First-principles data

aragonite-type lead(II) carbonate
functional: r²SCAN+rVV10
atomic volume: 13.2 Å³/atom
lab value: volume 13.50 Å³/atom (diffraction)

intermetallic KCa9 in #123
functional: DFT (r2SCAN)
atomic volume: 45.5 Å³/atom

Zr3NbC4 (zirconium niobium carbide) in #221
functional: DFT-LDA
atomic volume: 12.0 Å³/atom

rock-salt titanium(IV) carbide, +1.6% (110) biaxial strain
functional: DFT (r2SCAN)
atomic volume: 10.4 Å³/atom
lab value: unstrained TiC (Fm-3m): volume 10.13 Å³/atom (diffraction)

MoAsP in Cmc21
functional: DFT (r2SCAN)
atomic volume: 15.8 Å³/atom

Lu2Rh3Ge (lutetium rhodium germanide) in #194
functional: DFT (r2SCAN)
atomic volume: 17.0 Å³/atom

K4ZnAs2 (potassium zinc arsenide) in #166, +1% (0001) biaxial strain
functional: DFT (PBEsol)
atomic volume: 36.2 Å³/atom
lab value: unstrained K4ZnAs2 (R-3m): volume 36.67 Å³/atom (293 K, diffraction)

Ni4Al4Si (nickel aluminum silicide) in #116, ISPIN = 1
functional: DFT (r2SCAN)
atomic volume: 13.4 Å³/atom

Mg2V3CN4 in R-3m
functional: DFT (r2SCAN)
atomic volume: 9.1 Å³/atom

HgAl2O4 (mercury aluminum oxide) in #227
functional: hybrid DFT (HSE06)
atomic volume: 10.8 Å³/atom

intermetallic Ni3Be2Ga in #123
functional: DFT (r2SCAN)
atomic volume: 9.8 Å³/atom

diberyllium carbide in #225, uniaxial strain ε = -0.8% along [111]
functional: PET-OMAD-S+D3(BJ) (machine-learned potential)
atomic volume: 6.5 Å³/atom
lab value: unstrained Be2C (Fm-3m): volume 6.77 Å³/atom (diffraction)

KLiGa2As2 (potassium lithium gallium arsenide) in #187
functional: DFT (r2SCAN)
atomic volume: 22.2 Å³/atom

CaW2B6 (calcium tungsten boride) in #71
functional: DFT (r2SCAN)
atomic volume: 10.4 Å³/atom

RbBe2F5 in P321
functional: r²SCAN+rVV10
atomic volume: 13.8 Å³/atom
lab value: RbBe2F5 (P1): volume 14.31 Å³/atom (diffraction)

rock-salt calcium monosulfide, +1.6% (001) biaxial strain
functional: DFT (PBEsol)
atomic volume: 22.9 Å³/atom
lab value: unstrained CaS (Fm-3m): volume 23.03 Å³/atom (diffraction)